Simulation summary

crystal & symmetry & system & theory & remark & result & observed \\
\hline
PbVO3Cl & Pnma, no. 62 & - & B3LYP & - & computed band gap 3.87 eV & band gap 2.25 eV (powder, diffuse reflectance) \\
KBaP & P-62m & - & r2SCAN & - & volume 32.9 Å³/atom & - \\
In2GeS4 & Pnma, no. 62 & sulfur antisite on the indium site (S_In), Wyck. 4c, x/a = 0.07, y/b = 0.25, z/c = 0.1 & r2SCAN with HSE06 band edges & further charges may be stable & zero phonon line (electron capture at charge +1) 0.70 eV; relaxation energy (electron capture at charge +1) 0.86 eV; mean phonon energy (electron capture at charge +1) 16 meV; lower bound on the Huang Rhys factor (electron capture at charge +1) 55.1; classical barrier to nonradiative capture (electron capture at charge +1) 0.01 eV & - \\
CaLaAgSeTe2 & Cmcm & - & r2SCAN & without LO-TO splitting & highest zone-center phonon frequency 160 cm-1 & - \\
Sr3Nb4O12 & Im-3, no. 204 & - & r2SCAN & - & unscreened plasma energy of free electrons 3.68 eV; lowest plasmon 1.83 eV; width of clear window above plasmon 2.37 eV; sunlight absorbed by an opaque piece 52 %; daylight through a 10 nm film 98 %; mean interband ε2 from 800 to 2500 nm 0.87 & - \\
ZnAl2Se2S2 & Pm, no. 6 & - & r2SCAN+SOC & - & valence spin splitting 0.00 meV; conduction spin splitting 0.00 meV; conduction spin splitting coefficient α 0.12 eV Å & - \\
Y3Co(001) surface & Pnma, no. 62 & top layer Co, then Y & r2SCAN & - & outer atoms move out from slab middle (Co) -1.23 Å & - \\
CaYCuTe3 & P21/m, no. 11 & - & HSE06+SOC & - & undoped Seebeck coefficient (best conducting, 600 K) -88 μV/K; undoped Seebeck coefficient (best conducting, 900 K) -84 μV/K; undoped Seebeck coefficient (second, 600 K) -559 μV/K; undoped Seebeck coefficient (second, 900 K) -414 μV/K; undoped Seebeck coefficient (third, 600 K) 796 μV/K; undoped Seebeck coefficient (third, 900 K) 633 μV/K & - \\
MgRuIrSb & F-43m, no. 216 & - & r2SCAN & metallic, and in good metals electrons carry most of the heat & bulk over shear modulus 2.01; longitudinal sound speed 5.14 km/s; transverse sound speed 2.81 km/s; mean sound speed 3.13 km/s; Debye temperature 374 K; minimum lattice thermal conductivity 0.96 W/(m K) & - \\
HfZrO4 (HZO) & Cmmm, no. 65 & (010)-oriented surface, top layer O, then HfZrO2 & r2SCAN & - & filled surface states above valence top 0.27 eV; tensile surface stress averaged over directions 1.3 N/m & - \\
ScTaO4 (scandium tantalate) & Pnc2, no. 30 & fluorine on the oxygen site (F_O), Wyck. 4c, x/a = 0.19, y/b = 0.21, z/c = 0.29 & r2SCAN with HSE06 band edges & further charges may be stable & zero phonon line (hole capture at charge 0) 4.69 eV; relaxation energy (hole capture at charge 0) 0.87 eV; mean phonon energy (hole capture at charge 0) 86 meV; lower bound on the Huang Rhys factor (hole capture at charge 0) 10.1; classical barrier to nonradiative capture (hole capture at charge 0) 4.22 eV; emission peak if radiative (hole capture at charge 0) 3.82 eV & - \\
ScGaTeO6 & P-31c, no. 163 & evaluated at temperature T = 300 K & r2SCAN & - & lattice thermal conductivity (a) 12 W/(m K); lattice thermal conductivity (b) 12 W/(m K); lattice thermal conductivity (c) 9.6 W/(m K) & - \\
SrMn3(PO4)3 & Imma, no. 74 & - & r2SCAN+U & - & shear modulus 49.8 GPa; Young's modulus 129 GPa; Poisson ratio 0.30; density 3.75 g/cm³; hydrostatic bulk modulus 106 GPa; universal anisotropy index 0.15 & - \\
RhAu & Fddd & - & r2SCAN & - & density of states within about 0.4 eV of the Fermi level 0.832 states/eV per atom; spin polarisation near the Fermi level -37.00 %; largest spin moment on one atom 1.039 μB & - \\
ThRhCd2(311) surface & Fm-3m, no. 225 & - & r2SCAN & perhaps lowered by a distortion & surface energy 0.39 J/m2 & - \\
Fe2MnSi & Fm-3m & - & r2SCAN & - & mean linear thermal expansion at 300 K 9.5 ppm/K; mean linear thermal expansion from 300 to 1000 K 10.7 ppm/K; fully quasi harmonic thermal expansion at 300 K 10.1 ppm/K; electrons part of thermal expansion 0.2 ppm/K; mean Gruneisen parameter at 300 K 1.77; thermal pressure at 300 K 6.0 MPa/K & - \\
Ba3Si2As4 & C2/c & Si vacancy, in the growth that favours it most & r2SCAN+rVV10 with HSE06 band edges & further charges may be stable & formation energy with Fermi level in mid gap 1.62 eV & - \\
InGe2SbTe5 & P3m1, no. 156 & - & r2SCAN+rVV10 & - & band centre from the Fermi level (filled shells, Te 5p) -3.10 eV & - \\
Cr3Pt5 & Cmmm, no. 65 & - & r2SCAN & - & elastic constant (C44) 134 GPa; elastic constant (C55) 135 GPa; elastic constant (C66) 144 GPa & - \\
C2H3N3S & P21/c, no. 14 & - & r2SCAN+rVV10 & - & field gradient Vzz (S) 16.0 ×10²¹ V/m²; field gradient's asymmetry (S) 0.81; quadrupole coupling size (S) 26.9 MHz; highest NQR line (S) 14.8 MHz & - \\
Zr2As & I4/mmm & - & HSE06 & - & lowest optical phonon at the zone centre (negative if imaginary) 93.84 cm⁻¹ & - \\
inverse spinel copper ferrite & Imma, no. 74 & - & revPBE+D3 & D3 may have made this false & spin moment of Cu 0.49 μB; spin moment of Fe 3.50 μB & - \\
TlSb (thallium antimonide) & C2/m, no. 12 & (60-1)-oriented surface & RPBE & - & work function 3.13 eV & - \\
Ca3Hg2 & P4/mbm, no. 127 & - & r2SCAN & - & states at Fermi level with spin-orbit coupling 0.69 per eV per atom & - \\
SiO2-Al2O3 glass (26.6 mol% Al2O3, balance SiO2) & - & - & r2SCAN+rVV10 & a learned potential made the glass; this method failed its lab check; its conductivities tend to be low & Allen-Feldman thermal conductivity at 300 K 0.940 W/(m K); thermal diffusivity at 300 K 0.514 mm²/s & - \\
Zr2N2O & I4/mmm, no. 139 & +3% equibiaxial strain in (100), other strain components zero & PBEsol & doubtful & hole mass (harmonic mean over directions) 0.768 m_e & - \\
Sc2YAl2N5 & R3m, no. 160 & - & r2SCAN+D3(BJ) & - & lowest optical phonon at the zone centre (negative if imaginary) 115.5 cm⁻¹; mean electronic relative permittivity 8.149; long-wavelength refractive index (mean over directions) 2.855 & - \\
Y2TiRh2 & C2/c, no. 15 & - & r2SCAN & - & field gradient Vzz (Rh) 12.9 ×10²¹ V/m²; field gradient's asymmetry (Rh) 0.49 & - \\
C16H11CdIN2O & P-1, no. 2 & - & r2SCAN+rVV10 & - & elastic constant (C45) -0.6 GPa; elastic constant (C46) 0.1 GPa; elastic constant (C56) -0.7 GPa & - \\
GaAl4N2P3 & I-4m2, no. 119 & under uniaxial strain of +1% in the [001] direction & HSE06 & - & computed band gap 0.54 eV & - \\
BPI3Br3 & Pnma, no. 62 & - & r2SCAN+rVV10 & - & field gradient Vzz (B) -0.039 ×10²¹ V/m²; field gradient's asymmetry (B) 0.72; quadrupole coupling size (B) 0.038 MHz; highest NQR line (B) 0.021 MHz; field gradient Vzz (P) -7.05 ×10²¹ V/m²; field gradient's asymmetry (P) 0.02 & - \\
monoclinic calcium gallate & - & evaluated at temperature T = 300 K & r2SCAN & - & median free path (heat carriers) 26 nm; median speed (heat carriers) 2.7 km/s; median lifetime (heat carriers) 7.3 ps & - \\